Compound, Space group, Case, Functional, Remark, Result, expt.
BaSO4 (barium sulfate), Cmcm, -, DFT-r2SCAN, -, nearest-neighbour S–O distance 1.48 Å; nearest-neighbour Ba–O distance 2.71 Å, -
gamma-tungsten trioxide, -, P = 5 GPa, AM05, -, theoretical minimum direct energy gap 2.152 eV, "WO3 (P21/c) at ambient pressure: smallest direct gap = 3.5 eV (direct optical gap, photoelectrochemical)"
Mo2C, Pnnm, -, DFT-r2SCAN, -, "ħΩ_p 6.1 eV; v_F,rms 0.55 ×10⁶ m/s; D(E_F) including both spins 0.57 per eV per atom; EPC constant λ 0.74; electron–phonon transport coupling constant λ_tr 0.79; phonon energy at which the cumulative transport electron-phonon coupling reaches half its total 21 meV", "Mo2C (Pbcn): electron–phonon coupling constant = 0.51 (polycrystal, by McMillan's formula, inverted McMillan formula)"
Cs2Na2NiPdSe4, Pmm2, -, PET-OMat-S (machine-learned potential), -, softest optical mode frequency at q = 0 (negative if unstable) -45.99 1/cm, -
Mg2RuH4, Cmcm, Mössbauer signal from 99Ru nuclei, DFT-r2SCAN, -, isomer shift (IS) at the Ru site relative to Ru metal -0.30 mm/s; nuclear quadrupole coupling constant of ruthenium -0.24 mm/s; electric field gradient (EFG) V_zz at ruthenium nuclei -3.09 ×10²¹ V/m²; EFG asymmetry (Ru) 0.82, -
Cs3CdCl5, I4/mcm, -, r2SCAN+rVV10, -, hull distance 28 meV/atom; atomization energy per atom 3.19 eV/atom; mass density 3.69 g/cm3, -
Sr3SnBr4F4, P4mm, -, DFT-r2SCAN, -, hull distance 28 meV/atom; atomization energy per atom 4.39 eV/atom; mass density 4.90 g/cm3; formation energy with SOC -2.930 eV/atom, -
Ag2CuHgF6, P2_1/c, -, r2SCAN+U, -, net magnetization 0.10 μB per atom, -
wurtzite cadmium telluride, -, -, r2SCAN+rVV10, -, hull distance 0.0 meV/atom; atomization energy per atom 2.43 eV/atom; mass density 5.75 g/cm3; formation energy with SOC -0.506 eV/atom, "density = 5.9 g/cm³ (wurtzite, 300 K); CdTe (F-43m): cohesive energy = 96 kcal/mol, or 2.08 eV per atom (four-coordinate structure), formation enthalpy = -93 kJ/mol (298 K, thermochemical tables)"
Y2Se, P-3m1, -, r2SCAN+rVV10, -, interband ε_2 at 0.5 eV 29; interband ε_2 at 0.75 eV 28; interband ε_2 at 1 eV 17; interband ε_2 at 1.25 eV 17; interband ε_2 at 1.5 eV 15; interband ε_2 at 2 eV 8.3, -
Ti6TaNb2, Ibam, -, DFT-r2SCAN, -, Nb quadrupolar coupling magnitude 41.8 MHz; highest Nb NQR frequency 6.77 MHz, -
Ni5SiSb, P4/mmm, -, DFT-r2SCAN, -, ΔH_f -0.26 eV/atom, -
Cs2CaPuO6, Fm-3m, -, DFT-r2SCAN, -, Bader volume averaged over Cs sites 29.2 Å3; Bader volume averaged over Ca sites 12.7 Å3; Bader volume averaged over Pu sites 12.3 Å3; Bader volume averaged over O sites 14.7 Å3, -
MnZr4(PO4)6, R-3, -, r2SCAN+U, -, avg. on-site spring constant k of Mn 84 N/m; avg. on-site spring constant k of Zr 410 N/m; avg. on-site spring constant k of P 1015 N/m; avg. on-site spring constant k of O 351 N/m, -
GaAl4P5, Imm2, "P vacancy, site 2b at 0 0.5 0.75, in the growth that favours it most", r2SCAN with HSE06 band edges, further charges may be stable, formation energy (E_F = E_g/2) 2.72 eV, -
TiZnGa2, P4/mmm, -, DFT-r2SCAN, -, average volume per atom 14.8 Å³/atom, -
BaCaSi4, P6/mmm, 1 + 1 superlattice, DFT (LDA), -, density of electronic states g(E) within roughly 0.4 eV on either side of the Fermi level 0.470 states/eV per atom, -
Ta6Mo5Ga, Immm, -, DFT-r2SCAN, -, 4p-projected electron count per Ga site in the occupied bands 2.5; mean energy of the filled gallium 4p states measured from the Fermi level -3.24 eV, -
CuGeAs2, I-42d, -, DFT-r2SCAN, -, Re ε_r at 633 nm wavelength 3.4; imaginary dielectric function ε_2(633 nm) 6.3, -
Ca2CdP2, Cmc2_1, -, r2SCAN shifted to the HSE06 gap, -, n_a(589 nm) 3.29; real part of the refractive index for E ∥ b at 589 nm 3.46; refractive index n_c at 589 nm 3.31, -
ScGe2, Cmcm, +1% biaxial strain in the (001) plane, DFT-r2SCAN, -, density of electronic states g(E) within roughly 0.2 eV on either side of the Fermi level 0.397 states/eV per atom; E_strain 1.740 meV/atom; average of the two in-plane principal stresses (tension taken as positive) 1.495 GPa, -
Sc5SnTe5, C2/m, -, DFT-HSE06, -, density of electronic states g(E) within roughly 0.4 eV on either side of the Fermi level 0.241 states/eV per atom, -
LaRh2Si2, I4/mmm, "(1 0 1) face, terminated by Si over Rh", DFT-r2SCAN, -, surface energy γ 1.63 J m⁻², -
Hf4Co4Ge7, I4/mmm, -, DFT-r2SCAN, -, N(E_F) 0.46 per eV per atom, -